Calculated properties

[r²SCAN+rVV10] RbBaBiTeO6 (space group F-43m), (210) surface plane: E_surf = 1.04 J/m2
[HISS] Mg-Hf-Ni compound Mg3HfNi4 (space group P4/mmm), (110) surface plane, 10.9-Å-thick slab: near-Fermi-level density of states (DOS, window half-width ≈ 0.2 eV) = 0.423 states/eV per atom
[HSE06] Au5Cu (space group P-62m), (10-10) surface, 4.2 Å film: calculated energy gap = 0.00 eV
[r²SCAN+SOC] copper selenide Cu3Se2 (space group R32), pressurized to 12 GPa: average volume per atom = 15.0 Å3/atom; vs lab value: Cu3Se2 (P-421m) at ambient pressure: volume = 17.54 Å³/atom (diffraction)
[r2SCAN] Rb2ScInO4 (space group P-3m1): calculated smallest direct band-gap energy Eg,dir = 3.31 eV
[r²SCAN+rVV10] PuF4 (space group Fmmm): m*_DOS (electrons) = 15 m_0, Nc at 300 K = 1.5e+21 cm⁻³, energy of the next same-spin conduction band above the lowest conduction band = 0.01 eV, hole mass = 7.9 m_0, mdh* = 12 m_0, effective density of states in the valence band at 300 K = 9.8e+20 cm⁻³
[r2SCAN] strontium bismuth scandium oxide Sr2BiScO6 (space group P2_1/c), T/K = 300: κL,a = 3.6 W/(m K), κL along b = 3.5 W/(m K), lattice thermal conductivity along the c axis = 3.8 W/(m K)
[r²SCAN+U] barium iron titanium oxide BaFe2TiO6 (space group C2): calculated energy gap = 1.80 eV
[r²SCAN+rVV10] InGaTeSe (space group P3m1): B/G = 1.74, speed of longitudinal sound waves = 2.90 km s⁻¹, transverse sound velocity = 1.65 km s⁻¹, Debye velocity = 1.84 km s⁻¹, θ_Debye = 176 K, κL,min = 0.36 W/(m K)
[PBEsol] CsCu2Cl2I (space group P2_1/m): average volume per atom = 27.8 Å3/atom
[PBEsol] V-Au compound V3Au2 (space group I4/mmm): lowest zone-center optical phonon frequency (negative if imaginary) = 78.30 1/cm
[HSE06 + spin-orbit coupling] chalcopyrite AgGaTe2, holes: maximum PF/τ at 300 K = 4.9 ×10¹⁰ W/(m K² s), maximum PF/τ at 600 K = 16 ×10¹⁰ W/(m K² s), maximum PF/τ at 900 K = 29 ×10¹⁰ W/(m K² s)
[r²SCAN with HSE06 band edges] Gd5Si3 on a Si(100) substrate (remark: this method failed its lab check; 4f levels left out): φBn = 0.16 eV, φBp = 0.96 eV
[r2SCAN] Ce-Cd compound CeCd3 (space group Fm-3m): electronic DOS at the Fermi energy = 0.47 per eV per atom
[r²SCAN+rVV10] TlSrVS4 (space group P21/m): B/G = 2.68, speed of longitudinal sound waves = 2.96 km s⁻¹, transverse sound velocity = 1.48 km s⁻¹, Debye velocity = 1.66 km s⁻¹, θ_Debye = 167 K, κL,min = 0.38 W/(m K)
[HSE06 + spin-orbit coupling] CuMgVO4 (space group Cmcm), holes: Seebeck coefficient S at T = 900 K and doping concentration 1e+18 cm⁻³ = 857 uV/K, Seebeck coefficient S at T = 900 K and doping concentration 1e+19 cm⁻³ = 658 uV/K, Seebeck coefficient S at T = 900 K and doping concentration 1e+20 cm⁻³ = 460 uV/K, Seebeck coefficient S at T = 900 K and doping concentration 1e+21 cm⁻³ = 261 uV/K
[r²SCAN+rVV10] amorphous Ge23As28Se32S17 (remark: a learned potential made the glass): ρ = 4.01 g cm⁻³
[r2SCAN] lanthanum iron platinum nitride La2FePtN (space group P4/mmm): ε′(633 nm) = 2.5, imaginary part of the dielectric constant at a wavelength of 633 nm = 14
[vdW-DF-cx] Zr-Zn-In compound Zr2ZnIn, (100)-oriented film, ~11 Å thick ({110} of the parent tetragonal lattice), outermost In replaced by Sn: work function φ = 3.47 eV
[r²SCAN+rVV10] Y-Cu-Bi compound Y6CuBi2 (space group P-62m): nearest-neighbour Y–Cu distance = 2.88 Å, nearest-neighbour Y–Bi distance = 3.26 Å
[r²SCAN+rVV10] potassium bismuth sulfide KBi4S6 (space group Cmcm): electronic DOS at the Fermi energy = 0.16 per eV per atom
[r2SCAN] Ag-Zn compound Ag5Zn6 (space group Immm): 450 nm reflectance = 70 %, 550 nm reflectance = 67 %, 633 nm reflectance = 78 %, 650 nm reflectance = 79 %
[r2SCAN] Ca5PdO6 (space group C2/m): B/G = 1.63, speed of longitudinal sound waves = 7.34 km s⁻¹, transverse sound velocity = 4.27 km s⁻¹, Debye velocity = 4.73 km s⁻¹, θ_Debye = 595 K, κL,min = 1.6 W/(m K)
[HSE06] MnV(PO4)2F2 (space group P-1): magnitude of the largest Mn magnetic moment within atomic spheres = 3.33 Bohr magnetons